| Formula | Space group | Method | Result | lab value |
|---|---|---|---|---|
| Al1 Cd1 Cu1 Te3 | Cm, monoclinic | r2SCAN | lattice constant a 14.52 Å; lattice constant b 4.367 Å; lattice constant c 6.240 Å; density 5.438 g/cm³; mean distance to the nearest neighbour 2.626 Å; β of the conventional cell 115.3 ° | - |
| LaCeCu2Si2 | P-6m2 | PBEsol | lattice constant a 4.157 Å; lattice constant c 15.96 Å; density 6.427 g/cm³; mean distance to the nearest neighbour 2.632 Å | - |
| Ag2 Nb1 P2 S8 | Pnma, orthorhombic | HSE06+D3 | lattice constant a 11.988 Å; lattice constant b 26.304 Å; lattice constant c 6.643 Å | a = 12.219, b = 26.372, c = 6.752 Å (diffraction, on the paper's own axes) |
| Cs2 P2 Se6 Sn1 | P2₁/c, monoclinic | r2SCAN | lattice constant a 10.228 Å; lattice constant b 13.045 Å; lattice constant c 11.472 Å; cell angle β 94.43 degrees | - |